[r²SCAN] ZnPd6Ba2As (C2/m): incompressibility = 76 GPa
[WC] SnCeO4 (P4/mmm), 1 + 1 superlattice: conduction-band effective mass = 0.27 m₀
[r2SCAN+rVV10] GeO (Pmn2_1): energy above hull (E_hull) = 212 meV atom⁻¹, atomisation energy per atom = 4.67 eV per atom, ρ = 4.80 g/cm³
[r²SCAN] Zr0.525Cu0.179Ni0.146Al0.1Ti0.05 metallic glass (remark: a learned potential made the glass): mass density = 6.67 g/cm³
[r²SCAN] Sn7Co2Sr3 (Cmmm): electronic DOS at the Fermi energy = 0.54 per eV per atom
[r²SCAN] V5Ru6Pt (Immm): mean ε2 over 800–2500 nm (interband only, no Drude term) = 56
[HSE06] MnCoCsCl6 (C2): size of the largest magnetic moment inside any manganese atomic sphere = 3.75 μB, size of the largest magnetic moment inside any cobalt atomic sphere = 2.67 μB
[HSE06] Zn2HfSc (P4/mmm), (110) facet, 4.6 Å film: N(E) within ~0.2 eV of EF = 0.927 states/eV per atom
[r2SCAN with HSE06 band edges] Sn7TiO16 (Immm), Sn vacancy, site 4i at 0 0 0.25: trap level Et − Ev (0/3-) = 1.73 eV, trap depth Ec − Et (0/3-) = 1.66 eV
[r²SCAN] MgAl6O10 (Cm): incompressibility = 205 GPa
[r2SCAN+U] FeF4 (P2_12_12_1): V/N = 12.3 Å^3/atom
[r²SCAN] Pt3O4 (Cmmm): V/N = 13.1 Å^3/atom
[r²SCAN] Re3Tl2S6 (C2/c): elastic stiffness constant C44 = 29.2 GPa, elastic stiffness constant C55 = 13.5 GPa, elastic stiffness constant C66 = 23.5 GPa, elastic stiffness constant C15 = 4.7 GPa, elastic stiffness constant C25 = -3.6 GPa, elastic stiffness constant C35 = -2.1 GPa
[r2SCAN+rVV10] C6H8CuIN2 (P2_1/c): formation energy per atom = -0.09 eV per atom
[r2SCAN+rVV10] C5H10N2O7P2 (P-1): V/N = 8.9 Å^3/atom [experiment: volume = 9.14 Å³/atom (298 K, diffraction)]
[r2SCAN with spin–orbit coupling] C8H5CrNO3 (P21/c): spin splitting ΔEVB = 0.00 meV, valence-band spin-splitting constant = 0.00 eV Å, SOC-induced conduction-band spin splitting = 0.00 meV, spin-splitting coefficient α for conduction electrons = 0.00 eV Å
[diffusion Monte Carlo on cohesion (with LDA's fixed nodes, against r2SCAN)] 3C-SiC (F-43m): change in cohesive energy on going from DFT to diffusion QMC = 0.04 eV per atom
[r²SCAN] VRhInO6 (Cmcm): ρ = 5.79 g/cm³, atomisation energy per atom = 5.05 eV per atom, density of states at the Fermi level = 0.132 per eV per atom
[r²SCAN] HgRbCsTe (F-43m): onset of the high-absorption region (α ≥ 10/μm) = 2.392 eV, reflectance (589 nm) = 25.96 %, n(589 nm) = 3.078, n(193 nm) = 2.080, Im(ñ) at 193 nm = 1.354
[r2SCAN+rVV10 shifted to the HSE06 gap] HgGeF3 (P-1): computed energy difference ΔE (absorption onset minus band gap) = 0.15 eV, direct absorption onset at α = 10 μm⁻¹ = 1.57 eV, limiting efficiency of a 0.5-micrometre-thick solar cell based on the direct absorption spectrum = 28.4 %
[SevenNet-l3i5 (machine-learned potential)] ZrSc2N3 (Immm), -1% uniaxial strain along [010]: lowest optical-branch frequency at the BZ center (negative for an imaginary mode) = 167.7 cm^-1
[r²SCAN] RhCoGeO5 (P2_1/c), (102) facet, no spin: surface ionisation energy = 6.48 eV
[r²SCAN] Y2Si (I4/mmm) (remark: the magnetic order is undecided): net magnetization = 0.15 μB/atom
[r²SCAN] hollandite Ru4KO8: principal EFG component Vzz at the K site = 1.98 ×10²¹ V/m², electric field gradient asymmetry η at the potassium nucleus = 0.00, K NQCC (absolute value) = 2.89 MHz, position of the highest-frequency peak in the potassium NQR spectrum = 1.44 MHz, principal EFG component Vzz at the Ru site = 9.41 ×10²¹ V/m², electric field gradient asymmetry η at the ruthenium nucleus = 0.64